DFT results

[DFT (r2SCAN)] AuSb2 [Pa-3]: heat capacity at constant pressure (T = 300 K) = 75.0 J/(mol K), specific heat c at T = 300 K = 0.170 J g⁻¹ K⁻¹, molar electronic heat capacity C_e = 0.9 J/(mol K); vs experiment: heat capacity 18.5 cal/(mol K) (298 K)
[DFT (r2SCAN)] ZrTi2Ni9 [R-3m]: heat capacity at constant pressure (T = 300 K) = 282 J/(mol K), specific heat c at T = 300 K = 0.394 J g⁻¹ K⁻¹, molar electronic heat capacity C_e = 1 J/(mol K)
[DFT (r2SCAN)] cubic cobalt nickel silicide CoNi3Si8 [Pm-3m, No. 221]: heat capacity at constant pressure (T = 300 K) = 256 J/(mol K), specific heat c at T = 300 K = 0.557 J g⁻¹ K⁻¹, molar electronic heat capacity C_e = 1 J/(mol K)
[DFT (r2SCAN)] orthorhombic chromium aluminum boride Cr3AlB4 [Pmmm, No. 47]: heat capacity at constant pressure (T = 300 K) = 136.0 J/(mol K), specific heat c at T = 300 K = 0.602 J g⁻¹ K⁻¹, molar electronic heat capacity C_e = 1.6 J/(mol K)
[DFT (r2SCAN)] hexagonal aluminum titanium nitride AlTi4N3 [P6_3/mmc, No. 194]: heat capacity at constant pressure (T = 300 K) = 152.8 J/(mol K), specific heat c at T = 300 K = 0.587 J g⁻¹ K⁻¹, molar electronic heat capacity C_e = 1.6 J/(mol K); vs experiment: heat capacity 150 J/(mol K) (298 K)
[DFT (r2SCAN)] Heusler SnMnPd2: heat capacity at constant pressure (T = 300 K) = 101.6 J/(mol K), specific heat c at T = 300 K = 0.262 J g⁻¹ K⁻¹, molar electronic heat capacity C_e = 1.2 J/(mol K)
[DFT (r2SCAN)] SrNi2P4 [Fddd]: heat capacity at constant pressure (T = 300 K) = 158.2 J/(mol K), specific heat c at T = 300 K = 0.481 J g⁻¹ K⁻¹, molar electronic heat capacity C_e = 2.1 J/(mol K)
[DFT (r2SCAN)] monoclinic ordered TiGe0.5Si0.5 [P2_1/m, No. 11]: heat capacity at constant pressure (T = 300 K) = 44.8 J/(mol K), specific heat c at T = 300 K = 0.457 J g⁻¹ K⁻¹, molar electronic heat capacity C_e = 0.4 J/(mol K)
[DFT (r2SCAN)] tetragonal ordered Hf0.5Ti0.5N [P4/mmm, No. 123]: heat capacity at constant pressure (T = 300 K) = 40.0 J/(mol K), specific heat c at T = 300 K = 0.314 J g⁻¹ K⁻¹, molar electronic heat capacity C_e = 0.6 J/(mol K)
[DFT (r2SCAN)] pyrochlore Ir2Y2O7: heat capacity at constant pressure (T = 300 K) = 216 J/(mol K), specific heat c at T = 300 K = 0.319 J g⁻¹ K⁻¹, molar electronic heat capacity C_e = 2 J/(mol K)
[DFT (r2SCAN)] hexagonal LaPdIn intermetallic [P-62m, No. 189]: heat capacity at constant pressure (T = 300 K) = 76.8 J/(mol K), specific heat c at T = 300 K = 0.213 J g⁻¹ K⁻¹, molar electronic heat capacity C_e = 1.5 J/(mol K)
[DFT (r2SCAN)] hexagonal vanadium gallium carbide V2GaC [P6_3/mmc, No. 194]: heat capacity at constant pressure (T = 300 K) = 80.8 J/(mol K), specific heat c at T = 300 K = 0.439 J g⁻¹ K⁻¹, molar electronic heat capacity C_e = 1.6 J/(mol K)
[DFT (r2SCAN)] hexagonal TaZn2 intermetallic [P6_3/mmc, No. 194]: heat capacity at constant pressure (T = 300 K) = 72.9 J/(mol K), specific heat c at T = 300 K = 0.234 J g⁻¹ K⁻¹, molar electronic heat capacity C_e = 0.9 J/(mol K)
[DFT (r2SCAN)] Fe2MnSi [Fm-3m]: heat capacity at constant pressure (T = 300 K) = 89.6 J/(mol K), specific heat c at T = 300 K = 0.460 J g⁻¹ K⁻¹, molar electronic heat capacity C_e = 1.6 J/(mol K)
[DFT (r2SCAN)] tetragonal lanthanum iron phosphide LaFe2P2 [I4/mmm, No. 139]: heat capacity at constant pressure (T = 300 K) = 115.5 J/(mol K), specific heat c at T = 300 K = 0.370 J g⁻¹ K⁻¹, molar electronic heat capacity C_e = 1.5 J/(mol K)
[DFT (r2SCAN)] B2 CoFe: heat capacity at constant pressure (T = 300 K) = 45.8 J/(mol K), specific heat c at T = 300 K = 0.399 J g⁻¹ K⁻¹, molar electronic heat capacity C_e = 0.4 J/(mol K)
[DFT (r2SCAN)] Mn5B3 [I4/mcm]: heat capacity at constant pressure (T = 300 K) = 158.4 J/(mol K), specific heat c at T = 300 K = 0.515 J g⁻¹ K⁻¹, molar electronic heat capacity C_e = 2.4 J/(mol K)
[DFT (r2SCAN)] cubic Ti2C: heat capacity at constant pressure (T = 300 K) = 57.6 J/(mol K), specific heat c at T = 300 K = 0.534 J g⁻¹ K⁻¹, molar electronic heat capacity C_e = 0.9 J/(mol K)
[DFT (r2SCAN)] tetragonal Co3Pt5 intermetallic [P4/mmm, No. 123]: heat capacity at constant pressure (T = 300 K) = 200.0 J/(mol K), specific heat c at T = 300 K = 0.174 J g⁻¹ K⁻¹, molar electronic heat capacity C_e = 4.0 J/(mol K)
[DFT (r2SCAN)] B27 TiSi: heat capacity at constant pressure (T = 300 K) = 42.8 J/(mol K), specific heat c at T = 300 K = 0.564 J g⁻¹ K⁻¹, molar electronic heat capacity C_e = 0.4 J/(mol K); vs experiment: heat capacity 45.4 J/(mol K) (298 K)
[r²SCAN+rVV10] Cu2ZnGeTe4 [I-42m]: heat capacity at constant pressure (T = 300 K) = 194.4 J/(mol K), specific heat c at T = 300 K = 0.250 J g⁻¹ K⁻¹